Calculated properties

When LiUTiSe4 [Imma] is calculated with HSE06, the calculated band gap is 1.12 eV.
We ran r2SCAN on Ce2LaLiN4 [No. 63] and found that its calculated band gap is 1.10 eV.
We ran HSE06 on ZnCd2Hg2Se5 [No. 119] and found that its calculated band gap is 0.78 eV.
When SrIrIn2 [Cmcm] is calculated with r2SCAN, the calculated band gap is 0.00 eV.
When a (100)-oriented surface of NiPtFe2 [No. 139] (7.3 Å thick) is calculated with HSE06, the calculated band gap is 0.00 eV.
We ran PBE0 on zinc hexathiohypodiphosphate [No. 12] (based on the r²SCAN-rVV10 crystal structure) and found that its calculated band gap is 3.87 eV. When Zn2P2S6 (C2/m) is measured, the band gap is 3.5 eV.
When Li8AuCu [No. 88] ((001) in-plane biaxial strain of -1%) is calculated with HSE06, the calculated band gap is 0.00 eV.
When InAl2GaP2Sb2 [P1] is calculated with HSE06, the calculated band gap is 1.78 eV.
When 6H-strontium manganese trioxide is calculated with r2SCAN+U, the calculated band gap is 1.86 eV. As measured, SrMnO3 (4H hexagonal perovskite, P63/mmc) has a band gap of 2.5 eV (film, UV-Vis transmission).
We ran HSE06 on Cs2EuBr2Cl2 [I4/mmm] and found that its calculated band gap is 3.01 eV.
When Mo2SiS6 [P-3m1] is calculated with G0W0 with spin-orbit coupling, the calculated band gap is 1.33 eV.
We ran r2SCAN on β-trizinc diphosphate and found that its calculated band gap is 4.15 eV.
We ran HSE06 on Li2B24C [No. 118] and found that its calculated band gap is 0.00 eV.
We ran HSE06 on Bi3AgTe5 [No. 12] and found that its calculated band gap is 0.60 eV.
We ran r2SCAN on Ti6Al2O [P-3m1] and found that its calculated band gap is 0.00 eV.
We ran HSE06 on ZnSr2Te2F2 [No. 115] and found that its calculated band gap is 2.68 eV.
We ran DD-r2SCANH on Er4O4S3 [No. 38] (remark: 4f levels left out) and found that its calculated band gap is 3.45 eV.
We ran GW (G₀W₀@r2SCAN) on tetragonal calcium titanium trioxide perovskite (+2.4% [100] uniaxial strain, lateral dimensions fixed) and found that its calculated band gap is 3.83 eV. Experiment gives CaTiO3 (Pnma) a band gap of 3.4 eV (n-type).
When Pt2CuF12 [No. 2] is calculated with HSE06, the calculated band gap is 0.67 eV.
When Be3Mg2SSe4 [No. 160] is calculated with r2SCAN, the calculated band gap is 2.96 eV.
We ran HSE06 on AgCu2Al4 [Cmmm] (on the lattice of RhCu2Al4) and found that its calculated band gap is 0.00 eV.
We ran r2SCAN on ZnHgBe2Te4 [No. 25] and found that its calculated band gap is 1.26 eV.
We ran HISS on InPdTi6 [No. 200] and found that its calculated band gap is 0.00 eV.
When Ti3GeO8 [No. 21] is calculated with DD-r2SCANH with spin-orbit coupling, the calculated band gap is 4.41 eV.